Computed values

We ran r2SCAN+rVV10 on Cu2MgSiSe2S2 (space group C2, #5) and found that its atomic volume is 19.9 A^3/atom. When FeInZrS3 (space group Cmcm, #63) is calculated with DFT (r2SCAN), the atomic volume is 21.4 A^3/atom. When KRhTe2 (space group P-3m1, #164) is calculated with r2SCAN+rVV10, the atomic volume is 27.7 A^3/atom. We ran AM05 on SrRuHgH6 (space group R3m, #160) and found that its atomic volume is 11.1 A^3/atom. When Sn2Zn4SeTe5 (space group P3m1, #156) is calculated with DFT (r2SCAN), the atomic volume is 25.4 A^3/atom. When Sc2ZrPd5 (space group Pbam, #55) is calculated with DFT (r2SCAN), the atomic volume is 17.1 A^3/atom. When RbZn13 (space group Fm-3c, #226) is calculated with DFT (r2SCAN), the atomic volume is 16.3 A^3/atom. We ran r2SCAN+rVV10 on PdIrTe4 (space group P2/m, #10) and found that its atomic volume is 24.6 A^3/atom. When TaB (space group Pnma) is calculated with hybrid DFT (HSE06), the atomic volume is 11.2 A^3/atom. Measurements on TaB (Cmcm) find a volume of 11.21 Å³/atom (diffraction). When Sc2CrAuC (space group Cmmm, #65) (120° spin spiral) is calculated with DFT (PBEsol), the atomic volume is 15.3 A^3/atom. When TiW2TaSi4 (space group Pmm2, #25) is calculated with DFT (r2SCAN), the atomic volume is 14.9 A^3/atom. When monoclinic double perovskite Sr2InNbO6 is calculated with r2SCANh, the atomic volume is 13.3 A^3/atom. As measured, it has a volume of 13.36 Å³/atom (diffraction). When CaY2Zn2 (space group P4/mbm) is calculated with DFT (PBEsol), the atomic volume is 25.0 A^3/atom. When CoMo3 (space group Immm, #71) (uniaxial [001] strain of +1%) is calculated with SevenNet-l3i5 (machine-learned potential), the atomic volume is 14.7 A^3/atom. We ran SevenNet-0 (machine-learned potential) on LaLuRu2O6 (space group R3, #146) (remark: doubtful: it relaxed to a cell whose proportions differ from the given one's by over 8%) and found that its atomic volume is 13.0 A^3/atom. We ran PET-OMAD-S+D3(BJ) (machine-learned potential) on Cl3F (space group Cmc2_1, #36) (at 8 GPa) and found that its atomic volume is 16.5 A^3/atom. When Rb3OI (space group Pm-3m, #221) is calculated with DFT (PBEsol), the atomic volume is 33.9 A^3/atom. When Ga5Al3Sb4As4 (space group Amm2) (-3% uniaxial strain along [100]) is calculated with DFT (r2SCAN), the atomic volume is 25.4 A^3/atom. We ran DFT (PBEsol) on Co4Au (space group I4/m, #87) (spin polarisation off) and found that its atomic volume is 11.3 A^3/atom. When NbAl2 (space group P6/mmm) is calculated with DFT (PBEsol), the atomic volume is 16.0 A^3/atom. We ran PET-OMAD-S (machine-learned potential) on Li4SrBi2 (space group R-3m, #166) and found that its atomic volume is 23.8 A^3/atom. When Cu2InGa2 (space group P63/mmc) is calculated with DFT (r2SCAN), the atomic volume is 17.0 A^3/atom. When CsRbHfBr6 (space group P-31c) is calculated with r2SCAN+rVV10, the atomic volume is 40.9 A^3/atom. When Tl3Pr3HfS8 (space group R-3m) is calculated with r2SCAN+rVV10, the atomic volume is 28.6 A^3/atom.